Calculated properties

crystal & space group & case & theory & remark & result & expt. \\
\hline
Zn2SiO4 & I-42d & N on O's site & r2SCAN with HSE06 band edges & - & number of unpaired electrons per defect of charge +1 2; number of unpaired electrons per defect of charge 0 1; number of unpaired electrons per defect of charge -1 0.00 & - \\
P63mc AlN(11-20) on Fd-3m Si(110) & - & - & hybrid DFT (HSE06) & this method missed its lab check & barrier height for holes going from AlN to Si -2.67 eV; barrier height for electrons going from Si to AlN 1.84 eV & the interface of Si with AlN: valence band offset 2.8 eV (in size, film, XPS), conduction band offset 2.3 eV (AlN's edge is the higher, film, evaluated from XPS band alignment) \\
AgPbI3 & Cmc21 & (061) surface & r2SCAN+rVV10 & - & surface energy γ 0.2 J/m² & - \\
Li$_{2}$HfTeO$_{6}$ & R3, #146 & - & DFT (r2SCAN) & - & calculated electronic band gap 4.0 eV & band gap 3.98 eV (powder) \\
BaGa2Se4 & Cccm & F on Se's site, site 8l at 0.24 0.91 0 & r2SCAN+rVV10 with HSE06 band edges & - & (+/0) charge transition level above the VBM 1.91 eV; (+/0) charge transition level below the CBM 0.90 eV; (0/-) charge transition level above the VBM 2.01 eV; (0/-) charge transition level below the CBM 0.80 eV & - \\
La5Cu4AuAl15 & I4mm & - & DFT (r2SCAN) & - & small-sphere absorption in water over the 400–700 nm range 13 μm²/μm³; small-sphere absorption in water over the 700–1350 nm range 4.5 μm²/μm³ & - \\
CaMn$_{2}$Ge$_{2}$ & I4/mmm, #139 & - & DFT (r2SCAN) & - & C$_{11}$ 142 GPa; C$_{12}$ 11.1 GPa; C$_{13}$ 38.3 GPa; C$_{33}$ 147 GPa; C$_{44}$ 46.8 GPa; C$_{66}$ 36.4 GPa & - \\
RbP3O8 & P-3 & - & DFT (r2SCAN) & - & V/N 13 Å³/atom & - \\
LaOsSi3 & I4mm & - & optPBE-vdW & - & V/N 19 Å³/atom & - \\
VMoTe$_{4}$ & Cm, #8 & - & r2SCAN+rVV10 & - & V/N 25 Å³/atom & - \\
Ni$_{3}$Cu & Pmmn, #59 & - & DFT (r2SCAN) & - & heat of formation 0.1 eV atom⁻¹ & - \\
baddeleyite titanium dioxide & - & - & r2SCAN+D3(BJ) & - & V/N 10 Å³/atom & volume 8.68 Å³/atom (diffraction) \\
WRu5Al4 & P4/mmm & - & PET-OMat-S (machine-learned potential) & without LO-TO splitting & ω$_{max}$(Γ) 327 cm^-1 & - \\
rhombohedral CuAlO$_{2}$(01$\bar{1}$2) on cubic CdTe(100) & - & - & r2SCAN+rVV10 with HSE06 band edges & - & barrier height for holes going from CuAlO$_{2}$ to CdTe -1.11 eV; barrier height for electrons going from CdTe to CuAlO$_{2}$ 1.10 eV & - \\
Ti$_{5}$NbCu$_{6}$ & Immm, #71 & cell parameters taken from Ti$_{5}$NbIr$_{6}$ & DFT (r2SCAN) & - & ⟨d$_{NN}$⟩ 2.601 Å; Cu-site bond length averaged over the 13 nearest neighbours 2.817 Å & - \\
Li4GeS4 & Pnma & - & DFT (r2SCAN) & - & G 17.7 GPa; E 45.5 GPa; Poisson's ratio 0.28; density 2.26 g/cm³; modulus of hydrostatic compression 34.7 GPa; Ranganathan–Ostoja-Starzewski anisotropy index 0.22 & density 2.248 g/cm³ (orthorhombic, X-ray density) \\